Simulation summary

Formula; Space group; Case; Theory; Remark; Result; measured
Ru2MnGe; Fm-3m; -; r²SCAN + spin-orbit coupling; -; "Ru orbital magnetic moment (spin quantization axis along [1 1 −1]) -0.021 μ_B; Ru orbital magnetic moment (spin quantization axis along [1 −1 0]) -0.005 μ_B"; -
ordered Mg0.25Zn0.75O; P-43m, no. 215; -4.5% uniaxial strain along [001], other dimensions held; HSE; -; calculated Eg (direct) 3.110 eV; Mg0.25Zn0.75O (alloy, P63mc): band gap 3.83 eV (film, optical absorption)
KNa2SbSeS3; Cm, no. 8; -; HSE; -; calculated Eg (direct) 3.022 eV; -
potassium strontium tin telluride K2SrSnTe4; I-42m, no. 121; +1.5% uniaxial strain along [100]; r²SCAN; -; static εr 10; -
perovskite DyCoO3; -; -; r²SCAN+U; 4f levels left out; "E above hull 0.0 meV/atom; density ρ 8.77 g/cc"; -
barium manganese selenide BaMnSe2; P2_1/c, no. 14; -; r²SCAN+rVV10; -; volume 29 A^3/atom; -
HgGa4Sb4Te; R3m, no. 160; -; r²SCAN+rVV10; -; "E above hull 15 meV/atom; cohesive energy of the solid 2.85 eV per atom; density ρ 6.15 g/cc; formation energy E_f calculated with spin–orbit coupling (SOC) -0.196 eV per atom"; -
Ba2Mn(BO3)2; R-3m, no. 166; -; r²SCAN+U; -; "E above hull 0.0 meV/atom; density ρ 5.22 g/cc"; -
lead titanium fluoride PbTiF5; C2/c, no. 15; -; r²SCAN+U; -; magnetic moment per atom 0.0 μB/atom; -
BaLuP2O8; P-3m1, no. 164; at 4 GPa; HSE12s+SOC; -; mean density of states in a window of roughly ±0.4 eV centred on EF 0.582 states/eV per atom; -
gallium sulfide GaS; R-3m, no. 166; substitutional F on the S site, in the growth that favours it most; r²SCAN+rVV10 with HSE06 band edges; further charges may be stable; "defect formation energy at the valence band maximum (q = +1) 0.48 eV; defect formation energy at the valence band maximum (q = 0) 1.73 eV; defect formation energy at the valence band maximum (q = -1) 2.93 eV"; -
Cs3AcSb2O6; P-3m1, no. 164; -; r²SCAN+rVV10; -; "electron density-of-states effective mass 2.8 m0; Nc at 300 K 1.1e+20 cm^-3; energy difference between the first and second conduction bands 0.00 eV; hole effective mass mh* 1.6 m0; effective hole mass for density of states calculations 4.1 m0; VB effective density of states at 300 K 2.1e+20 cm^-3"; -